Q: What does HSE06 with spin-orbit coupling give for CuVS3 (Pnma)?
A: The excess of the least direct gap over the band gap by HSE06 with spin-orbit coupling is 0.08 eV and the narrowing of HSE06's band gap by spin-orbit coupling is 0.00 eV.

Q: What does TPSS give for MgSc2Pd3 (No. 123) (+3.6% uniaxial deformation along [110])?
A: The calculated band gap is 0.00 eV.

Task: estimate the r²SCAN+rVV10 result for Y4OsCl4 (No. 15).
Answer: energy above hull 0.0 meV/atom, cohesive energy 5.26 eV/atom, density 4.90 g/cm³ and formation energy with spin-orbit coupling -1.790 eV/atom

Q: What does r2SCAN give for Zr4MnRu3 (P4/mmm)?
A: The mean Bader charge (Zr) is 1.40 e, the mean Bader charge (Mn) is -0.83 e and the mean Bader charge (Ru) is -1.58 e.

Q: What does r2SCAN give for Sr3Zn3Al2 (Cmcm)?
A: The mean Bader basin volume (Sr) is 21.7 Å³, the mean Bader basin volume (Zn) is 30.9 Å³ and the mean Bader basin volume (Al) is 25.1 Å³.

Q: What does r2SCAN give for Mg2HfNb3N6 (C2/m)?
A: The density is 7.67 g/cm³.

Task: estimate the BLYP result for a substitutional Au impurity at the Mg site (Au_Mg) (site 2 of 2) in clinoenstatite-type MgGeO3 (25% Au doping).
Answer: net spin moment of the cell 1 μB and largest spin moment on one atom 0.507 μB

Q: What does r2SCAN give for chalcopyrite BeSnP2 (temperature: 300)?
A: The lattice thermal conductivity in its best direction at 300 K by the Boltzmann equation in r2SCAN is 36.96 W/(m K), the mean lattice thermal conductivity with one isotope of each element at 300 K by the Boltzmann equation in r2SCAN is 42.26 W/(m K), the share of the heat-carrying phonons' scattering that is by four-phonon collisions at 300 K by the Boltzmann equation in r2SCAN is 6.6 %, the free path beyond which half of the heat is carried at 300 K by the Boltzmann equation in r2SCAN is 437.7 nm, the lattice thermal conductivity along a at 300 K by the Boltzmann equation in r2SCAN is 36.96 W/(m K) and the lattice thermal conductivity along b at 300 K by the Boltzmann equation in r2SCAN is 36.96 W/(m K).

Task: estimate the HSE06 result for CuNiZn2 (No. 123) (remark: without LO-TO splitting).
Answer: highest zone-center phonon 231 cm-1

Task: estimate the MACE-MPA-0 (machine-learned potential) result for Cs2AgBr (No. 160).
Answer: shear modulus (Hill average) 2.74 GPa, Young's modulus (Hill average) 7.26 GPa, elastic constant C11 8.14 GPa, elastic constant C12 4.47 GPa, elastic constant C13 6.41 GPa and elastic constant C33 15.34 GPa

Q: What does r2SCAN give for Pt2InGa (Pmmn)?
A: The resistivity times mean free path along worst axis is 23.4 ×10⁻¹⁶ Ω m².

Task: estimate the r2SCAN result for Zn2Sn3O8 (No. 186) (600 K).
Answer: lattice thermal conductivity within one 100 nm grain (a) 3.5 W/(m K), lattice thermal conductivity within one 100 nm grain (b) 3.5 W/(m K) and lattice thermal conductivity within one 100 nm grain (c) 1.8 W/(m K)

Q: What does r²SCAN+rVV10 give for amorphous Hf62Zr38 oxide (remark: a learned potential made the glass)?
A: The density is 7.869 g/cm³, the Young's modulus is 141.390 GPa, the mean coordination of the cations is 6.448, the mean bond length is 2.116 Å and the formation energy is -3.695 eV/atom.

Task: estimate the r2SCAN result for HfFeRhIn (No. 216).
Answer: calculated band gap with spin-orbit coupling 0.00 eV

Task: estimate the sX-LDA result for Zn2HgAsI3 (No. 6) (biaxial ε_∥ = +0.8%, (010) plane).
Answer: calculated band gap 1.32 eV

Task: estimate the GW (G₀W₀@r²SCAN) result for Ca4Al2Si2O11 (No. 5).
Answer: calculated least direct gap 7.82 eV, quasiparticle weight at valence top 0.80 and quasiparticle weight at conduction bottom 0.86

Task: estimate the r²SCAN+rVV10 result for ordered InAs0.5P0.5 (No. 10).
Answer: magnetic moment 0.00 μB/atom

Q: What does PET-OMat-S (machine-learned potential) give for Ti3Co2Ir3 (P-62m)?
A: The lowest optical phonon at the zone centre (negative if imaginary) is 47.19 cm⁻¹.

Q: What does r2SCAN give for LiAlB2O5 (No. 15)?
A: The calculated least direct gap is 6.07 eV.

Task: estimate the PBEsol result for ScCo6Ga6 (Immm).
Answer: density 8.17 g/cm³, energy above competing phases 23 meV/atom and states at Fermi level 1.14 per eV per atom

Q: What does AM05 give for Sc3RhCu2Al3 (No. 189)?
A: The volume is 16.6 Å³/atom.

Task: estimate the r2SCAN result for CaNi2RhB (No. 123).
Answer: states at the Fermi level per eV per atom of its element (Ca 3d) 0.019, states at the Fermi level per eV per atom of its element (Ni 3d) 0.11, states at the Fermi level per eV per atom of its element (Rh 4d) 0.074 and states at the Fermi level per eV per atom of its element (B 2p) 0.084

Q: What does r²SCAN+rVV10 give for K4Ge(P2S6)2 (C2/c)?
A: The volume is 25.3 Å³/atom.
In experiments on it, the volume is 25.91 Å³/atom (293 K, diffraction).

Task: estimate the G0W0+BSE result for K2ZrTiO6 (No. 8).
Answer: binding energy of the lowest direct exciton 1.014 eV, energy of the lowest bright exciton 3.586 eV and refractive index at 589 nm with excitons 2.019